Calculated properties

* AlSb (F-43m): PBEsol mean linear thermal expansion coefficient at 300 K 3.929 10⁻⁶/K, mean Grüneisen parameter at 300 K 0.488, heat capacity at constant pressure at 300 K 45.64 J/(mol K), entropy at 298.15 K 66.52 J/(mol K); vs expt.: linear thermal expansion coefficient = 4.88 10⁻⁶/K (300 K), Grüneisen parameter = 0.6 (high-temperature value, thermal expansion), heat capacity = 48.4 J/(mol K) (zincblende), standard entropy = 15.53 cal/(mol K) (298 K)
* KF (potassium fluoride) (Fm-3m): PBE mean linear thermal expansion coefficient at 300 K 36.80 10⁻⁶/K, mean Grüneisen parameter at 300 K 1.623, heat capacity at constant pressure at 300 K 50.08 J/(mol K), entropy at 298.15 K 69.44 J/(mol K); vs expt.: linear thermal expansion coefficient = 34.8 10⁻⁶/K (300 K), Grüneisen parameter = 1.48 (expansion), heat capacity = 49.04 J/(mol K) (298 K), standard entropy = 66.57 J/(mol K) (298 K)
* Bi₂CdPd₅Mg₂ (R3m): a learned potential, quasi-harmonic to first order, at constant pressure, on a structure that the potential relaxed and DFT didn't heat capacity at constant pressure at 300 K by a learned potential 254 J/(mol K)
* Rh₄BaSb₁₂ (Im-3): a learned potential, quasi-harmonic to first order, at constant pressure, on a structure that the potential relaxed and DFT didn't heat capacity at constant pressure at 300 K by a learned potential 411 J/(mol K)
* BiAu₂Y₂ (P4₂/mnm): a learned potential, quasi-harmonic to first order, at constant pressure, on a structure that the potential relaxed and DFT didn't heat capacity at constant pressure at 300 K by a learned potential 125.5 J/(mol K)
* Pd₂RhMg₃Sc₃ (P-62m): a learned potential, harmonic, at constant volume, on a structure that the potential relaxed and DFT didn't harmonic heat capacity at 298 K by a learned potential 209.7 J/(mol K)
* AlInSc₂ (Fm-3m): a learned potential, quasi-harmonic to first order, at constant pressure, on a structure that the potential relaxed and DFT didn't heat capacity at constant pressure at 300 K by a learned potential 95.6 J/(mol K)
* ZnHgS₂ (R3m): PBEsol lowest optical phonon at the zone centre (negative if imaginary) 37.76 cm⁻¹, mean linear thermal expansion coefficient at 300 K 5.163 10⁻⁶/K, mean Grüneisen parameter at 300 K 0.597, heat capacity at constant pressure at 300 K 92.48 J/(mol K), entropy at 298.15 K 146.08 J/(mol K)
* Nb₃AsTe₃ (P6₃/m): r²SCAN, harmonic vibrational entropy at 298 K by r2SCAN 243.6 J/(mol K), lowest phonon among the waves that double the cell (negative if imaginary) by r2SCAN 29 cm⁻¹, highest phonon at Γ without the LO shift by r2SCAN 247 cm⁻¹, mean phonon frequency by r2SCAN 157 cm⁻¹, zero-point energy by r2SCAN 29.1 meV per atom, most imaginary phonon (negative, or 0 if there is none) by r2SCAN 0 cm⁻¹
* Zn₁₂Nd₂Ba₃Na (Imm2): a learned potential, harmonic, on a structure that the potential relaxed and DFT didn't ratio of the lowest phonon gap's upper edge to its lower (1 if there is no gap) by a learned potential 1, zero-point energy by a learned potential 19.4 meV per atom, vibrational entropy at 298 K by a learned potential 799 J/(mol K)
* half-Heusler HfNiSn (F-43m): PBEsol mean linear thermal expansion coefficient at 300 K 7.901 10⁻⁶/K, mean Grüneisen parameter at 300 K 1.563, heat capacity at constant pressure at 300 K 71.46 J/(mol K), entropy at 298.15 K 99.00 J/(mol K)
* AlVO₄ (aluminum orthovanadate) (I-4): PBEsol, harmonic zero-point energy by PBEsol 81.1 meV per atom, vibrational entropy at 298 K by PBEsol 123.6 J/(mol K), harmonic heat capacity at 298 K by PBEsol 103.8 J/(mol K)
* w-boron nitride (BN): PET-OMAD-S (machine-learned potential) lowest optical phonon at the zone centre (negative if imaginary) 446.0 cm⁻¹, mean linear thermal expansion coefficient at 300 K 1.838 10⁻⁶/K, thermal expansion coefficient across the c axis at 300 K 1.581 10⁻⁶/K, thermal expansion coefficient along the c axis at 300 K 2.353 10⁻⁶/K, mean Grüneisen parameter at 300 K 0.836, heat capacity at constant pressure at 300 K 17.088 J/(mol K); vs expt.: linear thermal expansion coefficient = 2.7 10⁻⁶/K (wurtzite, 296 K), linear thermal expansion coefficient = 2.3 10⁻⁶/K (wurtzite, in the basal plane, 300 K), linear thermal expansion coefficient = 2.7 10⁻⁶/K (wurtzite, along c, 300 K), heat capacity = 16.45 J/(mol K) (w-BN, wurtzite, 298.15 K, adiabatic calorimetry)
* PbBa₂BrCl₅ (Cm): a learned potential, harmonic, on a structure that the potential relaxed and DFT didn't ratio of the lowest phonon gap's upper edge to its lower (1 if there is no gap) by a learned potential 1, zero-point energy by a learned potential 21.5 meV per atom, vibrational entropy at 298 K by a learned potential 388.8 J/(mol K)
* NiHfGe (F-43m): PET-OMAD-S (machine-learned potential) mean linear thermal expansion coefficient at 300 K 7.775 10⁻⁶/K, mean Grüneisen parameter at 300 K 1.428, heat capacity at constant pressure at 300 K 70.77 J/(mol K), entropy at 298.15 K 94.44 J/(mol K)
* BaNb2O6 (P-3): PBEsol, quasi-harmonic to first order, at constant pressure, with the electrons' part, if any heat capacity at constant pressure at 300 K by PBEsol 172.8 J/(mol K)
* chalcopyrite CdGeP2 (I-42d): PBEsol lowest optical phonon at the zone centre (negative if imaginary) 59.43 cm⁻¹, mean linear thermal expansion coefficient at 300 K 5.028 10⁻⁶/K, mean Grüneisen parameter at 300 K 0.664, heat capacity at constant pressure at 300 K 89.40 J/(mol K), entropy at 298.15 K 121.72 J/(mol K); vs expt.: linear thermal expansion coefficient = 3.2 10⁻⁶/K (300 K), standard entropy = 135.6 J/(mol K)
* Ag₅Pd₂Nd (I4/mmm): PBEsol, harmonic ratio of the lowest phonon gap's upper edge to its lower (1 if there is no gap) by PBEsol 1, zero-point energy by PBEsol 21.5 meV per atom, vibrational entropy at 298 K by PBEsol 329.6 J/(mol K)
* BaScGeH (P-6m2): PET-OMAD-S (machine-learned potential) entropy at 298.15 K 119.92 J/(mol K)
* Cd₁₄Cu₃La₂ (R-3m): a learned potential, quasi-harmonic to first order, at constant pressure, on a structure that the potential relaxed and DFT didn't heat capacity at constant pressure at 300 K by a learned potential 481 J/(mol K)
* Ge₅C (I-4m2): PBEsol lowest optical phonon at the zone centre (negative if imaginary) 65.72 cm⁻¹, mean linear thermal expansion coefficient at 300 K 5.745 10⁻⁶/K, mean Grüneisen parameter at 300 K 0.768, heat capacity at constant pressure at 300 K 133.08 J/(mol K), entropy at 298.15 K 171.78 J/(mol K)
* cubic boron monoarsenide (BAs), under 9 GPa pressure: PBEsol mean linear thermal expansion coefficient at 300 K 2.861 10⁻⁶/K, mean Grüneisen parameter at 300 K 0.717, heat capacity at constant pressure at 300 K 33.00 J/(mol K), entropy at 298.15 K 30.22 J/(mol K); vs expt.: BAs (F-43m) at ambient pressure: Grüneisen parameter = 0.84 (300 K, from measured expansion), heat capacity = 34.99 J/(mol K) (298 K), standard entropy = 31.5 J/(mol K) (298 K); BAs (zinc blende, F-43m) at ambient pressure: linear thermal expansion coefficient = 4.2 10⁻⁶/K (300 to 773 K, powder XRD)
* NdNbO₄ (neodymium orthoniobate) (C2/c): r²SCAN, quasi-harmonic to first order, at constant pressure, with the electrons' part, if any heat capacity at constant pressure at 300 K by r2SCAN 118.8 J/(mol K)
* omeiite (OsAs2) (Pnnm): PBEsol lowest optical phonon at the zone centre (negative if imaginary) 129.6 cm⁻¹, mean linear thermal expansion coefficient at 300 K 5.713 10⁻⁶/K, mean Grüneisen parameter at 300 K 1.391, heat capacity at constant pressure at 300 K 69.36 J/(mol K), entropy at 298.15 K 85.53 J/(mol K)